First-principles data

crystal; space group; system; method; remark; result; measured
C4H4MnN8O2; P21/c; -; r2SCAN+rVV10; -; volume 10 Å³ per atom; volume 10.94 Å³/atom (293 K, diffraction)
Fe2Ni6Ge; #12; -; r2SCAN; -; "nearest neighbours (Fe–Ni) 2.38 Å; nearest neighbours (Ni–Ge) 2.45 Å"; -
α-SrSiO3; C2/c; -; PET-OMAD-S (machine-learned potential); -; lowest optical phonon at the zone centre (negative if imaginary) 83.60 cm⁻¹; -
SrNb4O11; P6322; electrons; r2SCAN + SOC; -; "Seebeck coefficient at 300 K (doping 1e+18 per cm³) -682 μV/K; Seebeck coefficient at 300 K (doping 1e+19 per cm³) -485 μV/K; Seebeck coefficient at 300 K (doping 1e+20 per cm³) -295 μV/K; Seebeck coefficient at 300 K (doping 1e+21 per cm³) -139 μV/K"; -
Na2SeF6; #162; -; r2SCAN; -; "hole mass (in the ab plane) 5.8 m_e; hole mass (along c) 2.7 m_e"; -
K2PdAt4; P4/mmm; -; r2SCAN+rVV10; -; "electron density of states mass 0.68 m_e; effective density of conduction states at 300 K 1.4e+19 per cm³; distance to the next conduction band 4.01 eV; hole mass 0.61 m_e; hole density of states mass 0.86 m_e; effective density of valence states at 300 K 2e+19 per cm³"; -
TiMo2Sn; Ama2; -; revTPSS; doubtful: it includes the strain energy of another functional's geometry; formation energy -0.3 eV per atom; -
LaAg3Zn5; #62; non-spin-polarized; r2SCAN; -; formation energy -0.2 eV per atom; -
CaAg2AlS4; #121; -; LDA; -; density of states within about 0.4 eV of the Fermi level 0.265 states/eV per atom; -
Ca3CuGe2; Pnma; -; r2SCAN; -; formation energy -0.6 eV per atom; -
Pt4Sb3As; P-6m2; -; r2SCAN; -; "plasma frequency 5.67 eV; rms Fermi velocity 7.36 ×10⁵ m/s; resistivity times mean free path 12.1 ×10⁻¹⁶ Ω m²; lowest plasma frequency 5.24 eV; highest plasma frequency 5.88 eV; resistivity times mean free path along best axis 11.3 ×10⁻¹⁶ Ω m²"; -
NbGe2; Fddd; -; HSE06; without LO-TO splitting; highest zone-center phonon frequency 289 cm⁻¹; -
Fm-3m Ag(110) on Pnma BaCu2S2(100), fit 3; -; -; r2SCAN+rVV10; this method failed a lab check: work of separation; work of separation 1.71 J/m²; -
Hf2Cu3Ag; #99; -; r2SCAN; -; "magnetisation 0.078 T; spin polarisation at Fermi level -11 %"; -
CoIr3; #59; -; r2SCAN; -; volume 14 Å³ per atom; -
NiTi2(PO4)3; #167; -; r2SCAN+U; -; "energy above hull 28 meV/atom; density 3.35 g/cm³"; -